Simulation summary

## K3PuO4(OH)2·2H2O (P21/c)
r2SCAN meta-GGA results
Pugh ratio (K/G): 2.11
longitudinal elastic wave velocity (vl): 3.83 km/s
sound velocity vT (shear mode): 2.07 km/s
Debye sound velocity vD: 2.31 km/s
Debye characteristic temperature: 300 K
minimum phonon thermal conductivity: 0.84 W m⁻¹ K⁻¹

## La6BiSb2As3 (C2/m)
r2SCAN+rVV10 results
remark: metallic, and in good metals electrons carry most of the heat
Pugh ratio (K/G): 1.68
longitudinal elastic wave velocity (vl): 4.18 km/s
sound velocity vT (shear mode): 2.40 km/s
Debye sound velocity vD: 2.67 km/s
Debye characteristic temperature: 250 K
minimum phonon thermal conductivity: 0.49 W m⁻¹ K⁻¹

## NpH3 (Cmc21)
r2SCAN meta-GGA results
Pugh ratio (K/G): 1.26
longitudinal elastic wave velocity (vl): 3.68 km/s
sound velocity vT (shear mode): 2.28 km/s
Debye sound velocity vD: 2.52 km/s
Debye characteristic temperature: 344 K
minimum phonon thermal conductivity: 0.97 W m⁻¹ K⁻¹

## MgIn4GeSe8 (R3m)
r2SCAN+rVV10 results
remark: metallic, and in good metals electrons carry most of the heat
Pugh ratio (K/G): 3.53
longitudinal elastic wave velocity (vl): 3.88 km/s
sound velocity vT (shear mode): 1.76 km/s
Debye sound velocity vD: 1.98 km/s
Debye characteristic temperature: 199 K
minimum phonon thermal conductivity: 0.47 W m⁻¹ K⁻¹

## TcC4H6S4 (C2/m)
r2SCAN+rVV10 results
Pugh ratio (K/G): 2.28
longitudinal elastic wave velocity (vl): 3.03 km/s
sound velocity vT (shear mode): 1.59 km/s
Debye sound velocity vD: 1.78 km/s
Debye characteristic temperature: 226 K
minimum phonon thermal conductivity: 0.63 W m⁻¹ K⁻¹

## Sr3Al2SbO9 (P-3m1)
r2SCAN meta-GGA results
remark: metallic, and in good metals electrons carry most of the heat
Pugh ratio (K/G): 1.62
longitudinal elastic wave velocity (vl): 7.50 km/s
sound velocity vT (shear mode): 4.36 km/s
Debye sound velocity vD: 4.84 km/s
Debye characteristic temperature: 638 K
minimum phonon thermal conductivity: 1.8 W m⁻¹ K⁻¹

## rock-salt GaN (Fm-3m)
r2SCAN meta-GGA results
Pugh ratio (K/G): 1.50
longitudinal elastic wave velocity (vl): 7.89 km/s
sound velocity vT (shear mode): 4.68 km/s
Debye sound velocity vD: 5.19 km/s
Debye characteristic temperature: 732 K
minimum phonon thermal conductivity: 2.2 W m⁻¹ K⁻¹
experiment: GaN (P63mc): transverse speed of sound = 4.444 km/s (single crystal, average of measured single-crystal elastic constants), mean speed of sound = 4.939 km/s (single crystal, average of measured single-crystal elastic constants); GaN (wurtzite, P63mc): longitudinal speed of sound = 8 km/s, Debye temperature = 600 K

## BaAu5In (I-4m2)
r2SCAN meta-GGA results
remark: metallic, and in good metals electrons carry most of the heat
Pugh ratio (K/G): 4.96
longitudinal elastic wave velocity (vl): 2.89 km/s
sound velocity vT (shear mode): 1.15 km/s
Debye sound velocity vD: 1.30 km/s
Debye characteristic temperature: 139 K
minimum phonon thermal conductivity: 0.37 W m⁻¹ K⁻¹